DFT results

Compound; Space group; experiment; Functional; Theoretical VBM–CBM gap [eV]
orthorhombic InGaS3; Cmc21; InGaS3 (P61): band gap 2.73 eV (imaging spectroscopic ellipsometry); HSE06+D3; 2.86